Crystal; Symmetry; Case; lab value; Functional; Result
AlBP2; No. 115; -; -; DFT-PBEsol; "lowest Γ-point phonon frequency excluding acoustic modes (imaginary reported as negative) 178.4 cm^-1; lattice thermal conductivity (κxx + κyy + κzz)/3 at room temperature 88.42 W m⁻¹ K⁻¹; κph(300 K) perpendicular to the c axis 95.49 W m⁻¹ K⁻¹; c-axis lattice thermal conductivity at room temperature 74.28 W m⁻¹ K⁻¹; isotopically pure lattice thermal conductivity κ_pure at room temperature, averaged over x, y and z 89.68 W m⁻¹ K⁻¹"
ZnO (zinc oxide); -; at 2.5 GPa; "ZnO (P63mc) at ambient pressure: thermal conductivity = 42 W/(m K) (in the basal plane, 295 K, time-domain thermoreflectance), thermal conductivity = 54 W/(m K) (single crystal, along c, 300 K); ZnO (wurtzite, P63mc) at ambient pressure: thermal conductivity = 0.54 W/(cm K) (approximate value)"; DFT-PBEsol; "lowest Γ-point phonon frequency excluding acoustic modes (imaginary reported as negative) 91.74 cm^-1; lattice thermal conductivity (κxx + κyy + κzz)/3 at room temperature 46.08 W m⁻¹ K⁻¹; κph(300 K) perpendicular to the c axis 43.12 W m⁻¹ K⁻¹; c-axis lattice thermal conductivity at room temperature 51.99 W m⁻¹ K⁻¹; isotopically pure lattice thermal conductivity κ_pure at room temperature, averaged over x, y and z 51.70 W m⁻¹ K⁻¹"
MgCdS2; P-4m2; +2% biaxial strain in the (001) plane; -; DFT-PBEsol; "lowest Γ-point phonon frequency excluding acoustic modes (imaginary reported as negative) 85.67 cm^-1; lattice thermal conductivity (κxx + κyy + κzz)/3 at room temperature 11.47 W m⁻¹ K⁻¹; κph(300 K) perpendicular to the c axis 12.60 W m⁻¹ K⁻¹; c-axis lattice thermal conductivity at room temperature 9.193 W m⁻¹ K⁻¹; isotopically pure lattice thermal conductivity κ_pure at room temperature, averaged over x, y and z 11.82 W m⁻¹ K⁻¹"
ZrWN (zirconium tungsten nitride); No. 156; -; -; MACE-MPA-0 (machine-learned potential); lowest Γ-point phonon frequency excluding acoustic modes (imaginary reported as negative) 83.60 cm^-1
AlB2-type B2Mg; -; at 10 GPa; "B2Mg (AlB2 type, P6/mmm) at ambient pressure: resistivity = 8 μΩ cm (273 K); B2Mg (P6/mmm) at ambient pressure: resistivity = 14.4 μΩ cm (polycrystal, 300 K, fully dense, minor MgO, four-probe), electron–phonon coupling constant = 0.89 (polycrystal, 87.7% dense, by McMillan's formula, McMillan formula with Tc = 39 K)"; DFT-r2SCAN; "lowest Γ-point phonon frequency excluding acoustic modes (imaginary reported as negative) 378.3 cm^-1; basal-plane resistivity due to electron-phonon scattering at room temperature 5.129 μΩ cm; phonon-induced electrical resistivity in the c direction at room temperature 4.860 μΩ cm; EPC constant λ 0.595; mean free path of electrons at room temperature 22.59 nm"
Cu2O (copper oxide); No. 224; +1% uniaxial strain along [111]; -; PET-OMat-S (machine-learned potential); lowest Γ-point phonon frequency excluding acoustic modes (imaginary reported as negative) 39.59 cm^-1
NbAl2; I4/mmm; at 9 GPa; -; PET-OMAD-S (machine-learned potential); lowest Γ-point phonon frequency excluding acoustic modes (imaginary reported as negative) 264.9 cm^-1
IrCu; P4/mmm; -; -; MACE-MPA-0 (machine-learned potential); lowest Γ-point phonon frequency excluding acoustic modes (imaginary reported as negative) 143.6 cm^-1
WCo2Al intermetallic; No. 123; -; -; SevenNet-0 (machine-learned potential); lowest Γ-point phonon frequency excluding acoustic modes (imaginary reported as negative) 108.6 cm^-1
YGa2N3 (yttrium gallium nitride); No. 71; -; -; DFT-PBE; lowest Γ-point phonon frequency excluding acoustic modes (imaginary reported as negative) -258.8 cm^-1
hcp Mg; -; -; -; DFT (LDA); lowest Γ-point phonon frequency excluding acoustic modes (imaginary reported as negative) 129.5 cm^-1
Heusler LiPd2Ge; Fm-3m; -3% uniaxial strain along [001], other dimensions held; -; DFT-PBEsol; lowest Γ-point phonon frequency excluding acoustic modes (imaginary reported as negative) 134.8 cm^-1